Simulation summary

Within r2SCAN, monoclinic Sc2NbC2 (space group C2/c, No. 15) is found to have a volume of 14.7 Å^3/atom.
cubic Co2FeSi (space group Fm-3m, No. 225) was studied in LDA, where its volume equals 10.3 Å^3/atom.
Lu2CoGe2 (space group C2/m) was studied in r2SCAN, where its volume equals 18.3 Å^3/atom.
monoclinic LaAgSnTe3 (space group P21/m, No. 11) was studied in r2SCAN+rVV10, where its volume equals 31.5 Å^3/atom.
Within r2SCAN+D3(BJ)-ATM, cubic Sr2AlAsO6 (space group Fm-3m, No. 225) (-1% uniaxial strain parallel to [111]) is found to have a volume of 10.6 Å^3/atom.
Within rVV10, monoclinic Bi4SOSe2Cl4 (space group Cm, No. 8) is found to have a volume of 27.5 Å^3/atom.
Within LDA, tetragonal KGaSnS4 (space group I-4, No. 82) is found to have a volume of 26.2 Å^3/atom.
Within PBEsol, rhombohedral BAl6P6Sb (space group R3m, No. 160) is found to have a volume of 20.3 Å^3/atom.
monoclinic FeOSe (space group P21/c, No. 14) was studied in r2SCAN, where its volume equals 14.2 Å^3/atom.
Measurements on SrP (P-62m) find a volume of 28.14 Å³/atom (diffraction). hexagonal SrP (space group P-62m, No. 189) was studied in r2SCAN, where its volume equals 28.5 Å^3/atom.
Cu3TaSe3Te (space group R3m) was studied in PBEsol, where its volume equals 22.7 Å^3/atom.
monoclinic YIn2AlS6 (space group C2/c, No. 15) was studied in r2SCAN+rVV10, where its volume equals 24.4 Å^3/atom.
Within r2SCAN, orthorhombic Cd2Pb2SeTe3 (space group Fmm2, No. 42) is found to have a volume of 39.3 Å^3/atom.
monoclinic PdAu2 (space group C2/m, No. 12) (-1.2% uniaxial strain parallel to [010]) was studied in r2SCAN, where its volume equals 16.6 Å^3/atom.
tetragonal YPt2ZnAl (space group I-4m2, No. 119) was studied in r2SCAN, where its volume equals 18.2 Å^3/atom.
CuIBr5 (space group P-1) was studied in r2SCAN+rVV10, where its volume equals 34.4 Å^3/atom.